Nb2Fe (space group P-3m1), double counting: fixed, bands: r2scan, kelvin: 600 by r2SCAN+DMFT at 600 K with a fixed double counting -> magnetic ions' share of the states at the poorer edge of the gap by DMFT, taken as 0 if there is no gap or a wide band sets it 0.00 %
CaTiN2 (space group I41/amd) by PET-OMAD-S (machine-learned potential) -> formation energy -1.39 eV per atom
monoclinic HNa2O5PZn (space group #14), at a temperature of 300 K by r²SCAN -> frequency below which heat is carried in 100 nm grains (90%) 168 cm-1
monoclinic BiHf2 (space group #12) by r²SCAN -> absorption of a small sphere in water (400 to 700 nm) 10 μm²/μm³, absorption of a small sphere in water (700 to 1350 nm) 3.5 μm²/μm³
Co5Si (space group Cmmm) by r²SCAN -> site moments (Si) -0.05 μB
orthorhombic Ba3Dy2P4S16 (space group #60), using the r²SCAN-relaxed structure by HSE06 (remark: 4f levels left out) -> calculated band gap 3.40 eV
monoclinic BiCsN (space group #12) by r2SCAN+SOC -> density of states within about 0.2 eV of the Fermi level 0.547 states/eV per atom
tetragonal BaF4Sr (space group #141) by r²SCAN -> shear modulus 29.4 GPa, Young's modulus 77.0 GPa, Poisson ratio 0.31, density 4.64 g/cm³, hydrostatic bulk modulus 66.9 GPa, universal anisotropy index 0.01
monoclinic Ca3O14Sb3Y2 (space group #12), 121Sb nuclear gamma resonance (NGR) spectrum by r²SCAN -> mean isomer shift against InSb 8.48 mm/s
orthorhombic CaO4Ta2 (space group #58) by HSE06 -> calculated band gap 1.94 eV
orthorhombic BS6Y3 (space group #36) by r²SCAN -> mean Bader charge (Y) 2.04 e, mean Bader charge (B) 1.58 e, mean Bader charge (S) -1.28 e
monoclinic CuPt2S4 (space group #10), nitrogen replacing sulfur, Wyckoff 4o, x = 0.28, y = 0.27, z = 0.23, most favourable growth conditions for forming this defect by r2SCAN with HSE06 band edges -> formation energy with Fermi level at valence band top (charge 0) 4.19 eV, formation energy with Fermi level at valence band top (charge -1) 4.22 eV
tetragonal HfSeSn (space group #129) by r²SCAN -> volume 21.7 Å³ per atom
PdH/Ge(111) interface by r2SCAN with HSE06 band edges (remark: this method failed its lab check) -> electron barrier 0.60 eV, hole barrier 0.05 eV
hexagonal Mg14SnZr (space group #187) by r²SCAN -> nearest neighbours (Mg–Mg) 3.10 Å, nearest neighbours (Mg–Zr) 3.12 Å, nearest neighbours (Mg–Sn) 3.13 Å
Ta2O5 (space group Cm), F on O's site, site 4b at 0.43 0.27 0.38 by r2SCAN with HSE06 band edges (remark: further charges may be stable) -> unpaired electrons (charge +1) 0.00, unpaired electrons (charge 0) 1
Cu2CdSnTe3Se (space group Cm), at 300 K by r2SCAN+rVV10 -> lattice thermal conductivity (a) 4.5 W/(m K), lattice thermal conductivity (b) 4.4 W/(m K), lattice thermal conductivity (c) 3.9 W/(m K)
TaMo2 (space group Fd-3m) by rev-vdW-DF2+SOC -> density of states within about 0.2 eV of the Fermi level 1.086 states/eV per atom
hexagonal GaO3Y (space group #185), at a temperature of 300 K by r²SCAN -> lattice thermal conductivity within one 100 nm grain (a) 5.0 W/(m K), lattice thermal conductivity within one 100 nm grain (b) 5.0 W/(m K), lattice thermal conductivity within one 100 nm grain (c) 7.2 W/(m K)
Ti2SnO6 (space group C2/m) by B3LYP (remark: without LO-TO splitting) -> highest zone-center phonon frequency 779 cm⁻¹
tetragonal AsSbSc2Ti2 (space group #107) by r²SCAN -> elastic constant (C11) 148 GPa, elastic constant (C12) 77.3 GPa, elastic constant (C13) 64.5 GPa, elastic constant (C33) 208 GPa, elastic constant (C44) 64.3 GPa, elastic constant (C66) 99.8 GPa
orthorhombic Rb2Se4W (space group #62) by r2SCAN+rVV10 -> mean Bader charge (Rb) 0.83 e, mean Bader charge (W) 1.47 e, mean Bader charge (Se) -0.78 e
cubic GdNbO6Ra2 (space group #225) by r²SCAN -> electron density of states mass 1.8 m_e, effective density of conduction states at 300 K 6.2e+19 per cm³, distance to the next conduction band of its spin 0.00 eV, distance to the conduction bottom of the other spin 0.15 eV, hole mass 1.4 m_e, hole density of states mass 3.4 m_e
monoclinic B7Fe3O14 (space group #9) by r2SCAN+U shifted to the HSE06 gap -> calculated onset above band gap 1.48 eV, onset of direct absorption at 10 per μm 3.83 eV, direct absorption at 589 nm 0.00 per μm, efficiency of an ideal solar cell 0.5 μm thick by direct absorption 1.8 %
cubic C2F12Si5 (space group #215) by rev-vdW-DF2 -> volume 15.7 Å³ per atom
CaMg2P2 (space group P-3m1) by r²SCAN -> formation energy -1.14 eV per atom
OsB2(210) (ruthenium diboride type)/Ir(111) interface by r2SCAN+rVV10 -> work of separation 3.99 J/m², work of adhesion (at most twice the metal's surface energy) 3.99 J/m², contact angle 68 degrees, spacing 1.55 Å
C10H10AuN2S8 (space group P-1) by optB88-vdW -> volume 13.3 Å³ per atom [measured: volume 13.30 Å³/atom (150 K, diffraction)]
hexagonal HoInPd (space group #189) by r²SCAN -> reflectance (450 nm) 50 %, reflectance (550 nm) 47 %, reflectance (633 nm) 49 %, reflectance (650 nm) 51 %
tetragonal BaNi2O7Pb2 (space group #139) by r²SCAN (remark: not the ground state) -> density 8.093 g/cm³, mean distance to the nearest neighbour 2.196 Å, lattice constant a 4.298 Å, lattice constant c 17.35 Å, mean distance from the Pb site to its 6 nearest neighbours 2.142 Å
tetragonal AsLaNi2Sn (space group #129) by r²SCAN -> interband ε2 (3 eV) 8.4, interband ε2 (5 eV) 9.2
rhombohedral Au2Co3Ta2 (space group #166) by r²SCAN -> bulk modulus 174 GPa